DFT results

With SevenNet-l3i5 (machine-learned potential), we obtain for MgTaInC (P-6m2) a lowest optical-branch frequency at the BZ center (negative for an imaginary mode) of 30.06 cm^-1.
Calculations on ZnGeN2 (R-3m) with DFT-PBE yield a hole effective mass (harmonic mean over directions) of 0.632 m_0.
Calculations on NaCo2CrS4 (R-3m) (double counting: following, kelvin: 600) with PBEsol+DMFT at 600 K yield a smaller of the magnetic-ion shares of the valence and conduction band edge states in DMFT, taken as 0 when no gap exists or a wide band sets it of 5 %.
With DFT-r2SCAN, we obtain for Tl2IrS2Cl (P21/m) a magnetization M of 0.00 Bohr magnetons per atom.
Calculations on Ni5Be4B (P4/mmm) with DFT-r2SCAN yield a ΔE_f of -0.37 eV atom⁻¹.
With r2SCAN+rVV10, we obtain for Cs2AgAuS2 (C2/m) a calculated direct gap E_g^dir of 2.48 eV.
With DFT-HSE06, we obtain for Li2MgH4 (Fd-3m) a magnetization M of 0.00 Bohr magnetons per atom.
Calculations on CsMoO3(IO3) (Pna21) with an optimally tuned hybrid with spin-orbit coupling yield a calculated band gap E_g of 4.65 eV. In the lab, CsMoO3(IO3) (Pna21) shows a band gap of 3.1 eV (approximate).
Calculations on BaPdBi (P-6m2) with r2SCAN+rVV10 yield a ΔE_f of -0.84 eV atom⁻¹.
With PET-MAD-S 1.6 (machine-learned potential), we obtain for PdAgSnSb (P3m1) a lowest optical-branch frequency at the BZ center (negative for an imaginary mode) of 58.44 cm^-1.
Calculations on Cu3ScGa2O6 (C2/m) with DFT-PBEsol yield a static dielectric constant κ of 12.4.
Calculations on Na4Fe5O10 (P1) with r2SCAN+U (remark: the magnetic order is undecided) yield a magnetization M of 0.00 Bohr magnetons per atom.
Calculations on cubic Mg2Si ((001) in-plane biaxial strain of -2.25%) with DFT-r2SCAN yield a lowest optical-branch frequency at the BZ center (negative for an imaginary mode) of 259.8 cm^-1.
Calculations on Tl2HgSnTe4 (I-42m) with DFT-r2SCAN yield an electronic part of the relative permittivity (ε_el) of 13.74.
With DFT-HSE06, we obtain for NaPrTc2O6 (R32) (remark: 4f levels left out) a calculated direct gap E_g^dir of 2.73 eV.
With DFT-PBEsol, we obtain for fluorite-type PtAl2 an elastic tensor component C44 of 46.68 GPa, a Voigt-Reuss-Hill Poisson ratio ν_VRH of 0.364, a longitudinal sound speed in the polycrystalline material of 4.920 km s⁻¹, an aggregate shear-wave velocity V_S of 2.275 km s⁻¹ and a θ_D from the mean sound velocity of 296.3 K.
Calculations on Cs2CdCrCl6 (I4/mmm) with r2SCAN+U+rVV10 yield a ΔE_f of -1.79 eV atom⁻¹.
Calculations on TaW3 (Cmmm) with DFT-PBEsol yield a bulk elastic modulus of 292 GPa.
Calculations on Li2Ti2WOF14 (C2) with r2SCAN+rVV10 yield a magnetization M of 0.00 Bohr magnetons per atom.
Calculations on CaCrSb (P4/nmm) with DFT-r2SCAN yield a largest site-resolved magnetic moment of 3.85 μB, a magnetization of 0.00 T and a ferromagnetic stabilization energy relative to the lowest competing magnetic order of -410 meV per magnetic atom.
With LDA against the same mixture, we obtain for PdHgPb (F-43m) (compare: mixture) a formation energy with respect to competing phases (LDA) of 20 meV atom⁻¹.
Calculations on CsPd3B (P6/mmm) with DFT-r2SCAN yield a ΔE_f of 0.04 eV atom⁻¹.
Calculations on rock-salt CsH with GW (G0W0 from PBE) yield a calculated band gap E_g of 4.20 eV. Measurements on it find a band gap of 4.4 eV (at zero pressure).
With DFT-r2SCAN, we obtain for K2PtI4 (P4/mmm) a magnetization M of 0.00 Bohr magnetons per atom.
Calculations on Sr3Pd3GeP2 (P-6m2) with r2SCAN+rVV10 yield a hyperbolic window width ΔE of 0.52 eV, a chroma in the L*a*b* color space of 6, a CIELAB L* of 76, an a* of 0.00, a colour coordinate b* of 6 and a smallest principal plasma frequency ħω_p of 0.58 eV.
With DFT-PBE, we obtain for SrLuCuS3 (Cmcm) a ΔE_f of -1.67 eV atom⁻¹.
With DFT-r2SCAN, we obtain for Zr6RhPb2 (P-62m) a magnetization M of 0.00 Bohr magnetons per atom.
With DFT-PBEsol, we obtain for cubic Na2S a crystallographic density D_x of 1.89 g cm⁻³. Measurements on it find a density of 1.856 g/cm³ (293 K).
Calculations on ZrWAlC (P63mc) (at the lattice parameters of NbWAlC) with DFT-PBEsol yield a near-Fermi-level density of states (DOS, window half-width ≈ 0.2 eV) of 0.448 states/eV per atom.
With DFT-HSE06, we obtain for CaSb2Se2S2 (R-3m) a calculated band gap E_g of 1.01 eV.
With SevenNet-l3i5 (machine-learned potential), we obtain for Ru2CuAl (I-4m2) (remark: without LO-TO splitting) a maximum zone-center phonon frequency (no LO-TO splitting) of 290 cm^-1.
Calculations on Rb3As (P63/mmc) with DFT-PBEsol yield a crystallographic density D_x of 3.288 g cm⁻³, a ⟨d_NN⟩ of 3.495 angstrom, a length of lattice vector a of 6.026 angstrom, a c of 10.64 angstrom and a mean first-shell distance at the Rb site of 3.824 angstrom. Experiment gives Rb3As (P63/mmc) a = 6.05, c = 10.73 Å (powder, X-ray diffraction).